We ran r2SCAN+rVV10 on AgHgOI (space group Pmma) and found that its ΔE<sub>f</sub> is -0.29 eV atom⁻¹. In the lab, MgZnO2 (alloy, P63mc) shows a band gap of 4.5 eV (film). We ran DFT-LDA on MgZnO2 (space group P-4m2) and found that its computed minimum vertical band gap is 1.930 eV. When hexagonal La<sub>2</sub>O<sub>2</sub>S (at 8 GPa) is calculated with DFT (PBEsol), the bulk modulus B<sub>0</sub> is 143 GPa. We ran hybrid DFT (HSE06) on CaYbZnBiAs (space group Cmc21) and found that its magnetic moment is 0.00 μB/atom. As measured, Cl2Mg (R-3m) has a band gap of 9.2 eV. When Cl<sub>2</sub>Mg (space group P4<sub>2</sub>/mnm) is calculated with GLLB-SC, the computed minimum vertical band gap is 8.498 eV. When Cl<sub>2</sub>MgO<sub>4</sub> (space group P-1) is calculated with hybrid DFT (HSE06), the computed E<sub>gap</sub> is 3.51 eV. When Al<sub>2</sub>CsF<sub>5</sub>O (space group I4<sub>1</sub>md) is calculated with hybrid DFT (HSE06), the magnetic moment is 0.00 μB/atom. We ran DFT (r2SCAN) on Ba<sub>2</sub>FeO<sub>6</sub>Y (space group Fm-3m) and found that its V/N is 13.7 Å³ per atom. Experiment gives CZr (Fm-3m) a bulk modulus of 223.1 GPa. When rock salt CZr is calculated with DFT (PBEsol), the bulk modulus B<sub>0</sub> is 237 GPa. Experimentally, O2Si (P42/mnm) has an optical gap of 8.75 eV (single crystal, 290 K, optical absorption threshold). We ran PBE0 on rutile-type O<sub>2</sub>Si and found that its computed E<sub>gap</sub> is 8.02 eV. We ran GW (G₀W₀@PBE) on antifluorite Na<sub>2</sub>Te (at 6 GPa) and found that its computed E<sub>gap</sub> is 4.21 eV. We ran DFT (r2SCAN) on O<sub>6</sub>Se<sub>2</sub>Ti (space group P2<sub>1</sub>/c) and found that its calculated density is 3.94 g/cm^3, its energy relative to competing phases is -55 meV per atom and its cohesive energy (E<sub>coh</sub>) is 4.61 eV atom⁻¹. When Li2Mg2AuCd5 (space group R-3m) is calculated with DFT (r2SCAN), the calculated density is 7.15 g/cm^3, the energy relative to competing phases is 37 meV per atom, the cohesive energy (E<sub>coh</sub>) is 1.79 eV atom⁻¹ and the DOS at the Fermi level is 0.27 per eV per atom. When HfO<sub>4</sub>Rb<sub>2</sub>Sr (space group I-4) is calculated with DFT (r2SCAN), the calculated density is 4.72 g/cm^3 and the cohesive energy (E<sub>coh</sub>) is 5.31 eV atom⁻¹. We ran DFT (r2SCAN) on CaCu<sub>3</sub>Zn<sub>2</sub> (space group Cccm) and found that its ΔE<sub>f</sub> is -0.20 eV atom⁻¹. Measurements on YOF (R-3m) at ambient pressure find a band gap of 7.2 eV (powder). We ran hybrid DFT (HSE06) on rhombohedral YOF (space group R-3m) (at 10 GPa) and found that its computed minimum vertical band gap is 6.857 eV. When orthorhombic InS is calculated with r2SCAN+rVV10, the highest hole effective mass in any crystal direction is 0.93 m0, the energy separation to the next band at the valence band maximum is 1.00 eV, the minimum energy separation to the next conduction band for states near the CBM is 0.63 eV, the minimum VB1–VB2 splitting over states near the VBM is 0.56 eV and the limited DOS effective mass of electrons is 0.54 m0. We ran HSE06+D3 on BiInSe3 (space group R3m) and found that its V/N is 28.1 Å³ per atom. We ran DFT (PBEsol) on MgZn3Se4 (space group P-43m) and found that its ε<sub>s</sub> is 9.5. We ran r2SCAN+rVV10 on Ga<sub>3</sub>K<sub>2</sub>Se<sub>4</sub> (space group P-6m2) and found that its ΔE<sub>f</sub> is -0.94 eV atom⁻¹. When Y8Ge3I8 (space group P-1) is calculated with r2SCAN+rVV10, the calculated density is 5.11 g/cm^3, the cohesive energy (E<sub>coh</sub>) is 4.44 eV atom⁻¹ and the DOS at the Fermi level is 0.404 per eV per atom. We ran DFT (PBEsol) on NbNi3 (space group Pmmn) (-1.2% biaxial strain in the (010) plane) and found that its electronic density of states near the Fermi level (within about 0.2 eV) is 0.656 states/eV per atom, its total energy per atom referenced to zero strain is 5.090 meV per atom and its mean in-plane normal stress in the tension-positive convention is -5.265 GPa. When Br<sub>2</sub>OV (space group Ama2) is calculated with r2SCAN+U (remark: the magnetic order is undecided), the magnetic moment is 0.25 μB/atom. When AlN<sub>2</sub>Sc (space group R3m) (under uniaxial strain of +1.6% in the [1-100] direction) is calculated with DFT (PBEsol), the V/N is 12.4 Å³ per atom. When Sr2ZrO3 (space group Immm) is calculated with DFT (r2SCAN), the ΔE<sub>f</sub> is -2.90 eV atom⁻¹. We ran DFT (r2SCAN) on InSc<sub>2</sub> (space group P6<sub>3</sub>/mmc) and found that its calculated density is 4.92 g/cm^3, its energy relative to competing phases is -37 meV per atom, its cohesive energy (E<sub>coh</sub>) is 3.96 eV atom⁻¹ and its DOS at the Fermi level is 0.88 per eV per atom. When AsLiSr (space group Pnma) is calculated with DFT (PBE), the calculated density is 4.00 g/cm^3, the energy relative to competing phases is -62 meV per atom and the cohesive energy (E<sub>coh</sub>) is 3.10 eV atom⁻¹. We ran r2SCAN+U on BFe<sub>2</sub>O<sub>12</sub>P<sub>3</sub> (space group P6<sub>3</sub>/m) and found that its maximum magnetic moment on an individual atom is 4.02 μ_B, its spontaneous magnetization is 0.00 T and its ferromagnetic stabilization energy relative to the lowest competing magnetic order is -10 meV per magnetic atom. We ran r2SCAN+rVV10 on In<sub>2</sub>MgSe<sub>4</sub> (space group P-42m) and found that its ΔE<sub>f</sub> is -0.91 eV atom⁻¹. When InN<sub>4</sub>Sc<sub>2</sub>Y (space group Cmmm) is calculated with hybrid DFT (HSE06), the computed E<sub>gap</sub> is 1.84 eV. When Na2PbS2 (space group Pbcn) is calculated with r2SCAN+rVV10, the magnetic moment is 0.00 μB/atom. When Ge<sub>2</sub>O<sub>8</sub>Pb<sub>2</sub>Th (space group C2/m) is calculated with r2SCAN+rVV10, the ΔE<sub>f</sub> is -2.23 eV atom⁻¹.